## HgInCl (I4/mmm)
r2SCAN+rVV10 results
intensity reflection coefficient at 450 nm: 50 %
intensity reflection coefficient at 550 nm: 42 %
intensity reflection coefficient at 633 nm: 36 %
intensity reflection coefficient at 650 nm: 36 %

## Ba₂Ca₃Cu₄O₁₁Tl (Pmm2)
DFT-HSE06 results
magnitude of the largest Cu magnetic moment within atomic spheres: 0.61 μ_B

## CuS₂Sc (P3m1), absolute temperature 300 K
DFT-r2SCAN results
intragranular κ_lat along the a axis (grain size 100 nm): 3.0 W/m·K
b-axis κph within one 100 nm crystallite: 3.0 W/m·K
intragranular κ_lat along the c axis (grain size 100 nm): 1.7 W/m·K

## CuIn₃Ir₂Mg₃ (P6̄2m)
DFT-r2SCAN results
plasma energy ħω_p: 4.82 eV
r.m.s. Fermi speed: 6.35 ×10⁵ m/s
figure of merit ρ0λ: 14.4 ×10⁻¹⁶ Ω m²
minimum unscreened plasma frequency: 4.39 eV
ħω_p (max): 5.03 eV
ρ0λ along the best axis: 14.4 ×10⁻¹⁶ Ω m²

## corundum-type Ga₂O₃
r2SCAN shifted to the HSE06 gap results
refractive index at 589 nm (E ⊥ c): 1.95
n (E ∥ c, λ = 589 nm): 1.93
lab value: Ga2O3 (R-3c): refractive index = 1.96 (film, in the basal plane, spectroscopic ellipsometry), refractive index = 1.938 (film, along c, ellipsometry)

## C₁₆H₃₂Co₃N₆O₁₆S₂ (P1̄)
DFT-HSE06 results
calculated energy gap: 3.93 eV

## I₃IrY₃ (P2₁/m)
r2SCAN+rVV10 results
plasma energy ħω_p: 1.49 eV
r.m.s. Fermi speed: 2.59 ×10⁵ m/s
figure of merit ρ0λ: 61.0 ×10⁻¹⁶ Ω m²
minimum unscreened plasma frequency: 0.35 eV
ħω_p (max): 2.18 eV
ρ0λ along the best axis: 29.5 ×10⁻¹⁶ Ω m²

## Sb₂S₃ (100) (Pnma)/Sr₂Ta₂O₇ (010) (Cmcm)
r2SCAN+rVV10 with HSE06 band edges results
valence-band offset (Sb₂S₃ minus Sr₂Ta₂O₇): 1.72 eV
conduction-band offset (Sb₂S₃ minus Sr₂Ta₂O₇): -0.85 eV

## YCu2 on GaN(000-1)
DFT-r2SCAN results
interfacial energy per unit area (γ_int): 0.23 J m-2

## Ag₂BiSbSr₂ (P6̄m2)
r2SCAN+rVV10 results
C11: 114 GPa
C12: 43.9 GPa
C13: 21.6 GPa
C33: 53.9 GPa
C44: 25.8 GPa

## Br₆Li₂NaNp (R3)
r2SCAN+rVV10 results
absolute local spin moment on Np including SOC: 3.63 μ_B

## F₆MnRb₂ (Fm3̄m)
r2SCAN+U results
magnetization: 0.23 T

## Ba₃V₂O₈ (011̄2) (R3̄m)/AlAs (110) (F4̄3m)
r2SCAN+rVV10 with HSE06 band edges results
valence-band offset (Ba₃V₂O₈ minus AlAs): -3.63 eV
conduction-band offset (Ba₃V₂O₈ minus AlAs): -0.26 eV

## BSe (R3̄m), (0001) in-plane biaxial strain of +0.8%
PET-MAD-S 1.6+D3(BJ) (machine-learned potential) results
lowest zone-centre optic mode frequency (negative when imaginary): 130.0 cm^-1
orientation-averaged phonon thermal conductivity at 300 K: 60.66 W/m·K
κL (⊥ c, 300 K): 89.24 W/m·K
κph ∥ c at 300 K: 3.490 W/m·K
direction-averaged lattice contribution to the thermal conductivity at 300 K with every element isotopically pure: 125.0 W/m·K

## GaPd₃Sc₄ (R3̄m), neutral Ga vacancy, Ga-rich growth conditions
DFT-r2SCAN results
E_f: 1.98 eV

## MnO₆PaRa₂ (I4/mmm)
r2SCAN+U results
average electron effective mass: 1.50 m_e